Computed values

[r2SCAN+rVV10] Ni2BaP4 (space group I4/mmm): mean atomic volume = 17.4 Å^3/atom
[GW (G0W0@PBE)] AlBAs2 (space group P-4m2): calculated Eg = 1.24 eV
[r²SCAN] AlB2-type MgB2 (space group P6/mmm), +1.6% [0001] uniaxial strain: room-temperature resistivity = 7.1 micro-ohm cm [expt.: unstrained MgB2 (AlB2 type, P6/mmm): resistivity 10 μΩ cm (300 K, clean sample)]
[r²SCAN] Be2YbSi2 (space group I4/mmm): magnetization M = 0.00 μB per atom
[PET-OMAD] SrS3 (space group Pc): thermal pressure coefficient at room temperature from a machine-learning potential = 1.76 MPa/K
[DFT-LDA] NiAs-type SnPt, at a pressure of 6 GPa: D(E) averaged from about 0.2 eV below to about 0.2 eV above EF = 0.339 states/eV per atom, mean Fermi speed = 10.15 10⁵ m/s
[HSE] cubic perovskite CdTlF3: calculated Eg = 5.49 eV
[GGA-PBEsol] Ti3ZnN2 (space group P-3m1): room-temperature resistivity = 37.0 micro-ohm cm
[r2SCAN+rVV10] NbZrTe (space group P4/nmm): mean atomic volume = 23.4 Å^3/atom
[GGA-PBEsol] InScYN3 (space group P3m1): calculated minimum vertical band gap = 1.973 eV
[r²SCAN] MnTlKO4 (space group P-3m1): magnetization M = 0.14 μB per atom
[r2SCAN+rVV10] AcCsTe2(210) slab (space group Fm-3m) (remark: perhaps lowered by a distortion): surface energy γ = 0.43 J/m²
[GGA-PBEsol] cooperite (PtS), under biaxial strain of -2% in the (001) plane: VRH shear modulus G = 32.97 GPa, Young's modulus E in the Hill approximation = 92.56 GPa, C11 = 217.0 GPa, C12 = 76.60 GPa, C13 = 154.9 GPa
[r2SCAN+rVV10] TiNaNSe (space group Pmmn): crystal density = 4.25 g/cm^3, cohesion energy = 4.88 eV per atom
[r2SCAN+D4] BiHgO2I (space group Pbcn): magnetization M = 0.00 μB per atom
[DFT-LDA] tetragonal PbTiO3 (space group P4mm): mean atomic volume = 12.0 Å^3/atom [expt.: volume 12.62 Å³/atom (298 K, diffraction)]
[PET-MAD-S 1.6 (machine-learned potential)] HfTi2C3 (space group I4/mmm): lowest zone-centre optic mode frequency (negative when imaginary) = 164.6 cm^-1
[HSE06@PBE] InGaN2 (space group R3m): calculated minimum vertical band gap = 1.175 eV [expt.: In0.5Ga0.5N (alloy, wurtzite, P63mc): band gap 1.75 eV (film, 295 K, optical absorption)]
[r²SCAN] NaBr2ClO2 (space group C2): mean atomic volume = 26.6 Å^3/atom
[r²SCAN] ZrPbS3 (space group Pnma): incompressibility = 80 GPa
[PET-MAD-S 1.6 (machine-learned potential)] wurtzite ZnO (space group P63mc), +1% uniaxial strain along [11-20], other dimensions held: lowest zone-centre optic mode frequency (negative when imaginary) = 94.04 cm^-1
[MACE-MPA-0 (machine-learned potential)] NiPtPd2Fe4 (space group C2/m): formation energy = -0.08 eV per atom
[r²SCAN] InPd2Ba2 (space group C2/c): crystal density = 7.08 g/cm^3, signed distance to the hull of all other phases (positive above) = -9 meV/atom, cohesion energy = 3.59 eV per atom, density of states at the Fermi level = 0.32 per eV per atom
[GLLB-SC] SnSiO4 (space group I-4), -1.2% uniaxial strain along [001] (remark: doubtful): directionally averaged hole effective mass (harmonic mean) = 4.778 m_0